Calculated properties

Within MACE-MPA-0+D3(BJ) (machine-learned potential), an isolated sheet of MoSSe (P63mc) (3 monolayers) is found to have an energy of cleavage of 0.56 J m-2. In the lab, Mg2Si (Fm-3m) shows a shear modulus of 47.6 GPa (single crystal, isotropic average of measured single-crystal elastic constants), a Young's modulus of 117.7 GPa, a C11 of 121 GPa (single crystal, 298 K, adiabatic), a C12 of 22 GPa, a C44 of 46.4 GPa (sound velocities) and a Poisson's ratio of 0.18. Mg2Si (Fm-3m) was studied in GGA-PBEsol, where its Hill shear modulus equals 46.90 GPa, its polycrystalline Young's modulus (Hill) equals 110.3 GPa, its second-order elastic constant C11 equals 119.7 GPa, its second-order elastic constant C12 equals 25.22 GPa, its second-order elastic constant C44 equals 46.68 GPa and its νH equals 0.176. Within r2SCAN+rVV10, thallium(III) oxychloride (TlOCl) (Pmmn) is found to have a formation energy per atom of -0.89 eV atom⁻¹. Within r2SCAN+rVV10, PdAuSn (I4/mmm) is found to have an electronic density of states near the Fermi level (within about 0.2 eV) of 0.426 states/eV per atom. Within GGA-PBE, Pt2B2O (I4/mmm) is found to have a net magnetization of 0.00 μ_B/atom. Within r²SCAN, the vanadium ruthenium arsenide VRuAs (F-43m) is found to have a formation energy per atom of -0.46 eV atom⁻¹. diamond (C) with 10^19.65 cm⁻³ of boron incorporated during growth at 1700 °C was studied in VASP (PBEsol) (remark: in holes, at the solubility limit), where its log10 of the doping limit in cm⁻³ equals 20.32. alpha-magnesium dihydride (P42/mnm) (strained +6.75% in shear between [001] and [100]) was studied in WC, where its energy difference ΔE with respect to the unstrained lattice equals 5.205 meV atom⁻¹ and its shearing stress equals 2.451 GPa. In experiments on Be (P63/mmc), the resistivity is 3.21 μΩ cm (in the basal plane, 293 K, critical evaluation of published data), the resistivity is 3.58 μΩ cm (hexagonal, single crystal, along c, 273 K) and the electron–phonon coupling constant is 0.24 (empirical value). beryllium (Be) (P63/mmc) was studied in GGA-PBEsol (remark: doubtful), where its 300 K lattice-scattering resistivity in the basal plane equals 3.201 μΩ-cm, its phonon-limited resistivity along the c axis at 300 K equals 4.203 μΩ-cm and its total EPC strength λ equals 0.170. Within PBE0, lutetium tellurate (Lu2TeO6) (P212121) is found to have a bandgap calculated with the PBE0 hybrid functional of 5.90 eV. Within HSE06, PSBr3 (Pnma) is found to have a calculated energy band gap of 3.18 eV. Measurements on MoS2 (R3m) find a volume of 17.68 Å³/atom (diffraction). Within r2SCAN+D4, rhombohedral moly disulfide is found to have a V/N of 18.1 A^3/atom.